fcc palladium, at 10 gigapascals
functional: EAM (force field)
volume: 14.1 Å³ per atom
experimental value: Pd (Fm-3m) at ambient pressure: volume = 14.75 Å³/atom (diffraction)

tetragonal AuHf2 in I4/mmm, +1.6% biaxial strain parallel to (001)
functional: DFT-PBEsol
density of states within about 0.2 eV of the Fermi level: 0.396 states/eV per atom
mean Fermi velocity: 4.447 10⁵ m/s
Drude plasma energy (mean over directions): 3.551 eV
Drude plasma energy (in the basal plane): 3.691 eV
Drude plasma energy (along c): 3.255 eV
resistivity times mean free path, ρλ (mean over directions): 20.75 10⁻¹⁶ Ω m²

orthorhombic Be2Co3P in P212121
functional: the learned potential PET-OMATPES, at its own relaxed structure and not DFT's
volume in a learned potential, at its own relaxed structure: 9.29 Å³ per atom
formation energy in a learned potential, at its own relaxed structures: -0.306 eV per atom
energy above rivals in a learned potential, at its own relaxed structures: 121 meV per atom

RbIO4 in I41/a
functional: DFT-r2SCAN
electronic permittivity by r2SCAN: 2.57

rhombohedral FeMoO7As in R3
functional: DFT-r2SCAN
formation energy: -1.68 eV per atom

Hf6NiAs2 in P-62m
functional: DFT-r2SCAN
magnetic moment: 0.00 μB per atom

tetragonal Ga3Co in P42/mnm
functional: DFT-r2SCAN
spin polarisation of the current, negative for the minority spin: 0.0 %
lowest plasma frequency of any direction: 2.50 eV
highest plasma frequency of any direction: 2.60 eV
resistivity times mean free path: 34.4 10⁻¹⁶ Ω m²
resistivity times mean free path, along the best axis: 31.2 10⁻¹⁶ Ω m²
resistivity times mean free path, along the worst axis: 36.3 10⁻¹⁶ Ω m²

monoclinic MnNiYLaO6 in P21
functional: DFT-r2SCAN
density: 6.46 g/cm³
energy above competing phases: 16 meV/atom
cohesive energy: 6.13 eV/atom

tetragonal barium dichloride in P4/nmm
functional: DFT-r2SCAN
formation energy: -2.90 eV per atom
experimental value: BaCl2 (Pnma): formation enthalpy = -205.3 kcal/mol (298 K)

orthorhombic Fe3B in Pnma
functional: DFT-PBE
largest atomic moment: 2.23 μB
magnetisation: 1.80 T
size of the spin polarisation at Fermi level: 22 %
lead of parallel spins over the best other order: 134 meV per magnetic atom
experimental value: Fe3B (phase not stated): saturation magnetisation = 1.6 T (spontaneous magnetisation, approximate)

YbRu2SiP in I4mm
functional: DFT-r2SCAN
remark: the magnetic order is undecided
largest atomic moment: 0.30 μB
magnetisation: 0.04 T
size of the spin polarisation at Fermi level: 51 %
lead of parallel spins over the best other order: 2 meV per magnetic atom

monoclinic Li2BC5 in P2/m
functional: DFT-PBE
density: 2.23 g/cm³
energy above competing phases: 17 meV/atom
cohesive energy: 6.23 eV/atom
states at Fermi level: 0.13 per eV per atom

orthorhombic ordered Mg0.75Cd0.25S in Pmn21
functional: DFT-HSE06
calculated band gap: 3.87 eV

orthorhombic Si2CN4 in Aea2
functional: r2SCAN, averaged at 300 K
mean hole mass: 3.18 mₑ

trigonal barium silicide
functional: PET-OMat-S (machine-learned potential)
formation energy: -0.34 eV per atom
experimental value: BaSi2 (Pnma): formation enthalpy = -140 kJ/mol (powder, Knudsen effusion vapour pressures)

antiperovskite SnBa3O in Pm-3m
functional: HSE06 with spin-orbit coupling
band gap by HSE06 with spin-orbit coupling: 0.00 eV
inversion energy by HSE06 (negative if inverted): -0.44 eV
topological band gap by HSE06: 0.00 eV

LaZn in Pm-3m, -1.5% biaxial strain in the (110) plane
functional: DFT-PBEsol
calculated band gap: 0.00 eV
experimental value: unstrained LaZn (B2, Pm-3m): band gap = 0 eV (a metal, no gap)

cubic aluminium orthovanadate in F-43m
functional: DFT-r2SCAN
shear modulus: 25 GPa
Young's modulus: 69 GPa

cubic AuNi4Yb in F-43m
functional: DFT-PBEsol
energy to lift an f electron into the empty bands, in the Hubbard-I limit: 4.9 eV

monoclinic Al2B2P2O11 in Cm
functional: DFT-PBE
density: 1.39 g/cm³
energy above competing phases: 42 meV/atom
cohesive energy: 6.08 eV/atom

PaRuSn in Pnma
functional: DFT-r2SCAN
spin polarisation of the current, negative for the minority spin: 0.0 %
lowest plasma frequency of any direction: 1.68 eV
highest plasma frequency of any direction: 2.18 eV
resistivity times mean free path: 26.6 10⁻¹⁶ Ω m²
resistivity times mean free path, along the best axis: 22.1 10⁻¹⁶ Ω m²
resistivity times mean free path, along the worst axis: 31.6 10⁻¹⁶ Ω m²

trigonal SnLaTlCl6 in P3
functional: r2SCAN+rVV10
formation energy: -1.96 eV per atom

orthorhombic NiU2P in Pnma
functional: DFT-r2SCAN
magnetic moment: 0.00 μB per atom

tetragonal Nb5Ba2O9 in P4/mmm
functional: DFT-r2SCAN
root-mean-square Fermi velocity: 5.75 10⁵ m/s

tetragonal copper monoxide in I4/mmm
functional: DFT-HSE06
magnetic moment: 0.00 μB per atom

monoclinic potassium monogermanide in C2/c
functional: DFT-r2SCAN
calculated band gap: 1.31 eV

tetragonal NbTiHf2N4 in I-4m2
functional: r2SCAN+rVV10+SOC
density of states within about 0.2 eV of the Fermi level: 0.412 states/eV per atom

rhombohedral elemental antimony in R-3m
functional: DFT (LDA)
Drude plasma energy (mean over directions): 2.567 eV
Drude plasma energy (in the basal plane): 2.824 eV
Drude plasma energy (along c): 1.954 eV
resistivity times mean free path, ρλ (mean over directions): 70.22 10⁻¹⁶ Ω m²
resistivity times mean free path, ρλ (in the basal plane): 60.69 10⁻¹⁶ Ω m²
resistivity times mean free path, ρλ (along c): 102.4 10⁻¹⁶ Ω m²

tetragonal GaReSi in P4/nmm
functional: DFT-PBE
volume: 13.9 Å³ per atom

trigonal V2ZrK2O8 in P-3
functional: DFT-r2SCAN
volume: 17.9 Å³ per atom

monoclinic PaMg2N3 in C2/m
functional: DFT-HSE06
calculated band gap: 3.15 eV

cubic Ta3Si in Pm-3n, using the V3Si cell parameters
functional: DFT-PBEsol
lowest optical phonon at the zone centre (negative if imaginary): 117.9 cm⁻¹
electron-phonon coupling constant λ: 0.564
electrons' mean free path at 300 K: 4.354 nm